AuGaTe (R3m, No. 160); r2SCAN with spin-orbit coupling; spin splitting at the valence edge in r2SCAN 0.000 meV; Rashba coefficient of the valence edge in r2SCAN 0.04 eV Å; spin splitting at the conduction edge in r2SCAN 63 meV; valley splitting of the valence edge in r2SCAN 0.000 meV
Chevrel-phase BaMo6S8; r2SCAN; largest atomic moment 0.17 μB; magnetisation 0.07 T; size of the spin polarisation at Fermi level 6 %; lead of parallel spins over the best other order 9 meV per magnetic atom
ScInAl2N4 (R3m, No. 160); PBEsol; lowest optical phonon at the zone centre (negative if imaginary) 122.5 cm⁻¹; mean electronic relative permittivity 7.530; mean lattice thermal conductivity at 300 K 8.911 W/(m K); lattice thermal conductivity across the c axis at 300 K 10.53 W/(m K); mean lattice thermal conductivity at 300 K with a single isotope of each element 8.917 W/(m K); long-wavelength refractive index (mean over directions) 2.744
RbKWO4 (C2/m, No. 12); PBEsol; calculated least direct gap 4.72 eV
CuAgI2 (P-4m2, No. 115); vdW-DF; bulk modulus 26 GPa
NaBa2Bi3 (I4mm); r2SCAN+rVV10, for the best-conducting or the mean polarisation; energy of the lowest plasmon for the best-conducting or the mean polarisation 9.63 eV
CsAlGeO4 (I-4, No. 82); PBE; net magnetic moment 0.00 μB per atom
EuNiIr (P4_122, No. 91); r2SCAN; density 13.13 g/cm³; energy above competing phases -26 meV/atom; cohesive energy 5.09 eV/atom; states at Fermi level 1.22 per eV per atom
Sc2AlN3 (P-3m1, No. 164), biaxially strained by +2% in the (10-10) plane; PBEsol; lowest optical phonon at the zone centre (negative if imaginary) 165.2 cm⁻¹; mean lattice thermal conductivity at 300 K 14.75 W/(m K); lattice thermal conductivity across the c axis at 300 K 15.27 W/(m K); lattice thermal conductivity along the c axis at 300 K 13.70 W/(m K); mean lattice thermal conductivity at 300 K with a single isotope of each element 14.75 W/(m K)
RhIr2Te3Cl3 (C2/m, No. 12); r2SCAN+D4; density 7.36 g/cm³; energy above competing phases 47 meV/atom
Ti2CN (P4/mmm, No. 123); TPSS; density of states within about 0.4 eV of the Fermi level 0.305 states/eV per atom
ordered PdBr0.5Cl1.5 (P1, No. 1); r2SCAN+rVV10; density 4.61 g/cm³; cohesive energy 2.98 eV/atom
Ca3Ga2N4 (C2/c, No. 15); r2SCAN; formation energy -0.93 eV per atom
HfTa2C3 (P-3m1, No. 164); PBEsol; formation energy -0.82 eV per atom
carbon (Fd-3m, No. 227), under biaxial strain of +1.6% in the (001) plane, other dimensions fixed; GW (G0W0 from PBE); calculated band gap 4.99 eV [experiment: unstrained C (diamond, Fd-3m): band gap = 5.4 eV (300 K)]
ordered Hf0.5Ti0.5O2 (P2_1, No. 4); r2SCAN; calculated least direct gap 3.17 eV
B2 muriate of potash; PBEsol; mean electronic relative permittivity 2.686; long-wavelength refractive index (mean over directions) 1.639; birefringence (extraordinary less ordinary index) 0.000 [experiment: KCl (Fm-3m): electronic permittivity = 2.175 (square of refractive index), refractive index = 1.49 (at 1064 nm)]
KLiSi2O5 (P21); r2SCAN, static, by perturbation theory; largest static d for like polarisations 0.23 pm/V; powder-averaged static d 0.16 pm/V
α-germanium monotelluride (R3m, No. 160); r2SCAN+D4; formation energy -0.04 eV per atom [experiment: formation enthalpy = -7.8 kcal/mol (298 K)]
thallous chloride (Pm-3m, No. 221); DD-r2SCANH with spin-orbit coupling; excess of the least direct gap over the band gap by DD-r2SCANH 0.32 eV
Ga2Zr4TiN3 (R3m, No. 160); PBE; density 6.65 g/cm³; energy above competing phases 45 meV/atom; cohesive energy 6.37 eV/atom; states at Fermi level 0.49 per eV per atom
silicon(IV) selenide (P4_12_12, No. 92); PBE; volume 27.4 Å³ per atom [experiment: SiSe2 (Ibam): volume = 28.25 Å³/atom (diffraction)]
LiAsO3 (Pnma); r2SCANh; calculated least direct gap 4.31 eV; density 4.83 g/cm³ [experiment: LiAsO3 (C2/c): density = 3.66 g/cm³ (single crystal, pycnometry)]
K2MgHfO4 (C2/m, No. 12), uniaxial strain ε = +2% along [001]; revPBE (remark: doubtful); hole mass (harmonic mean over directions) 2.120 m_e